DFT results

compound & space group & system & method & remark & result & experimental value \\
\hline
Sc6CSb2 & Fm-3m, No. 225 & - & r2SCAN & - & real part of the relative permittivity at 633 nm 3.3; dielectric loss factor ε″ at 633 nm wavelength 8.8 & - \\
defect chalcopyrite ZnGa2S4 & I-4 & - & r2SCAN & - & highest polar LO phonon frequency 396 cm^-1 & - \\
Ni2Pd6Zn & Fmmm, No. 69 & - & r2SCAN & - & net spin moment 0.34 μ_B/atom & - \\
HfNi3 & R-3m & - & HSE06 with spin–orbit coupling & - & undoped electrical conductivity over relaxation time along the a axis at 300 K 110 ×10¹⁸ per Ω m s; undoped electrical conductivity over relaxation time along the a axis at 600 K 120 ×10¹⁸ per Ω m s; undoped electrical conductivity over relaxation time along the a axis at 900 K 120 ×10¹⁸ per Ω m s; c-axis electrical conductivity per relaxation time σ/τ of the undoped material at 300 K 170 ×10¹⁸ per Ω m s; c-axis electrical conductivity per relaxation time σ/τ of the undoped material at 600 K 160 ×10¹⁸ per Ω m s; c-axis electrical conductivity per relaxation time σ/τ of the undoped material at 900 K 160 ×10¹⁸ per Ω m s & - \\
Pt5RuGe2Si & Amm2 & - & PBEsol & without LO-TO splitting & highest Γ-point phonon frequency 346 cm^-1 & - \\
Bi2OSe2 & P4/nmm, No. 129 & temperature: 300, carriers: electrons, doping: 19 & phonons at Γ and the response to a field (r²SCAN+rVV10) & - & effective POP energy 21 meV & - \\
WO3 & P63 & - & PET-MAD-S 1.6 (machine-learned potential) & - & atomic volume 12.0 Å^3/atom & WO3 (P21/c): volume = 13.24 Å³/atom (diffraction) \\
BaGa(BO3)F2 & P63/m, No. 176 & Si substituting for Ga & r²SCAN with HSE06 band edges & - & zero-phonon line (ZPL) for hole capture at q = 0 6.16 eV; Franck–Condon relaxation energy on hole trapping by the 0 charge state 2.49 eV; mean energy of the phonons coupled to hole capture by a centre of charge 0 56 meV; lower limit of the Huang-Rhys parameter for hole capture at q = 0 44.6; ΔEb (classical, nonradiative hole capture, q = 0) 1.36 eV; luminescence band maximum for radiative capture of a hole by the defect with charge 0 3.67 eV & - \\